Calculated properties

| Formula | Symmetry | System | Functional | Remark | Result | experiment |
|---|---|---|---|---|---|---|
| Ca2CoO3Br | #129 | - | r²SCAN+D3(BJ) | - | directional harmonic mean hole mass ⟨1/m_h*⟩⁻¹ 4.916 m₀; modulus of rigidity (Hill average) 43.45 GPa; Young's modulus (Voigt–Reuss–Hill average) 105.4 GPa; elastic tensor component C11 215.3 GPa; elastic tensor component C12 52.88 GPa | - |
| SrSiO3 | #33 | (010) slab, film 16.9 angstroms in thickness | HSE12s | - | calculated E_g 5.58 eV | - |
| BaBi2O4 | #12 | - | GW (G₀W₀@r²SCAN) | - | calculated E_g 4.19 eV | - |
| CuC4NH3I | #2 | - | DFT-HSE06 | - | calculated minimum direct energy gap 1.93 eV; bandgap calculated with spin–orbit coupling (SOC) 1.79 eV; calculated minimum direct band gap with spin-orbit coupling 1.83 eV | band gap 2.28 eV (powder, diffuse reflectance), optical gap 2.28 eV (powder, diffuse reflectance) |
| MgSc4PdCu2 | R-3m | (11-20) surface, 9.3 Å film | r²SCAN+D3(BJ) | doubtful: it includes the strain energy of another functional's geometry | surface energy 1.51 J/m² | - |
| CdSnSbAs | #160 | - | r²SCAN+rVV10 | - | electric field gradient V_zz at Cd 14.3 ×10²¹ V/m²; electric field gradient asymmetry η at the cadmium nucleus 0.00; electric field gradient V_zz at Sn -9.38 ×10²¹ V/m²; electric field gradient asymmetry η at the tin nucleus 0.00; electric field gradient V_zz at Sb -15.8 ×10²¹ V/m²; electric field gradient asymmetry η at the antimony nucleus 0.00 | - |
| PON | P1 | - | DFT-r2SCAN | - | energy relative to competing phases 242 meV/atom | - |
| Ba2Pd3ZnGe4 | P-4m2 | - | DFT-r2SCAN | - | plasma frequency 4.41 eV; rms electron group velocity at E_F 5.62 ×10⁵ m/s; product of resistivity and mean free path 14.9 ×10⁻¹⁶ Ω m²; ħω_p,min 2.98 eV; maximum Drude plasma frequency 4.97 eV; ρλ product along the best axis 11.8 ×10⁻¹⁶ Ω m² | - |
| La3Sc2 | #166 | - | DFT-r2SCAN | - | formation energy relative to the convex hull 87 meV/atom; energy of cohesion 3.88 eV per atom; density ρ 5.27 g/cm3 | - |
| Pm-3m Cu3Au(111) on C2/m CuNbO3(021) | - | - | r²SCAN+rVV10 | this method failed a lab check: work of separation | ideal work of separation (W_sep) 0.95 J/m² | - |
| Cu3V2F12·12H2O | #2 | - | r²SCAN+U | - | average volume of copper atoms by Bader partitioning 9.3 Å³; average volume of vanadium atoms by Bader partitioning 7.8 Å³; average volume of oxygen atoms by Bader partitioning 16.0 Å³; average volume of hydrogen atoms by Bader partitioning 1.6 Å³; average volume of fluorine atoms by Bader partitioning 14.6 Å³ | - |
| Cu2ZrTe3 | #12 | conduction electrons | HSE06 + spin-orbit coupling | - | Seebeck coefficient S at T = 600 K and doping concentration 1e+18 cm⁻³ 14 uV/K; Seebeck coefficient S at T = 600 K and doping concentration 1e+19 cm⁻³ -163 uV/K; Seebeck coefficient S at T = 600 K and doping concentration 1e+20 cm⁻³ -189 uV/K; Seebeck coefficient S at T = 600 K and doping concentration 1e+21 cm⁻³ -38 uV/K | - |
| YSc3Te6 | P21/m | - | r²SCAN+rVV10 | - | electron effective mass along b 0.49 m₀; electron effective mass m_e* at 13° to [10−1] 1.5 m₀; electron effective mass m_e* at 14° to [101] 2.1 m₀ | - |
| Ti2RuIr | #123 | - | DFT-r2SCAN | - | DOS at E_F with SOC 0.68 per eV per atom; cohesive energy including spin-orbit coupling 6.31 eV per atom | - |
| Ni2AuCu | #119 | (100) slab, film 5.5 angstroms in thickness | DFT-PBEsol | - | surface energy 2.03 J/m² | - |
| Sr3W2O9 | #15 | conduction electrons | r²SCAN + spin-orbit coupling | - | Seebeck coefficient S at T = 300 K and doping concentration 1e+18 cm⁻³ -533 uV/K; Seebeck coefficient S at T = 300 K and doping concentration 1e+19 cm⁻³ -337 uV/K; Seebeck coefficient S at T = 300 K and doping concentration 1e+20 cm⁻³ -157 uV/K; Seebeck coefficient S at T = 300 K and doping concentration 1e+21 cm⁻³ -54 uV/K | - |